First-principles data

According to DFT (r2SCAN), Mn<sub>6</sub>PdAu<sub>2</sub> in I4/mmm, tetragonal has a largest atomic moment of 4.11 μB, a magnetisation of 0.00 T, a size of the spin polarisation at Fermi level of 0.0 % and a lead of parallel spins over the best other order of -185 meV per magnetic atom.
At the PBE+D3 level, calcite CaCO<sub>3</sub> in R-3c, rhombohedral shows a volume of 12 Å³ per atom. Measurements on it find a volume of 12.25 Å³/atom (diffraction).
At the DFT (r2SCAN) level, Ti<sub>2</sub>AlC MAX phase in P6<sub>3</sub>/mmc, hexagonal shows a volume of 14 Å³ per atom.
According to DFT (r2SCAN), CaPdGe in Pnma has a density of 6.12 g/cm³, an energy above competing phases of 24 meV/atom, a cohesive energy of 4.16 eV/atom and a states at Fermi level of 0.48 per eV per atom.
At the r2SCAN+rVV10, from the Fermi surface level, Sr<sub>3</sub>Mg<sub>5</sub>Hg<sub>6</sub>Te<sub>2</sub> in R-3m, rhombohedral shows a mean plasma frequency of 3.74 eV.
According to r2SCAN+rVV10, RbAgBr<sub>2</sub> in Cmcm, orthorhombic has a computed Kane energy of the transition across the least direct gap of 1.06 eV.
At the PET-OMAD-S (machine-learned potential) level, strontiofluorite (SrF<sub>2</sub>) shows a shear modulus (Hill average) of 35.47 GPa, a Young's modulus (Hill average) of 91.76 GPa, an elastic constant C11 of 127.7 GPa, an elastic constant C12 of 47.17 GPa, an elastic constant C44 of 32.60 GPa and a Poisson's ratio (Hill average) of 0.293. Experiment gives it a shear modulus of 34.95 GPa (fluorite, 298 K, Hill average of single-crystal constants, ultrasonic pulse), a Young's modulus of 85 GPa (single crystal), a C11 of 123.5 GPa (fluorite, single crystal, 300 K, ultrasonic), a C12 of 43.05 GPa (fluorite, single crystal, 300 K, ultrasonic), a C44 of 31.9 GPa (single crystal, 298 K, adiabatic) and a Poisson's ratio of 0.29 (cubic, polycrystal, 293 K).
According to r2SCAN, of the electrons alone, at long wavelengths, K<sub>2</sub>PdTe<sub>2</sub> in Immm, orthorhombic has a birefringence of 1.362 and a refractive index of 2.657.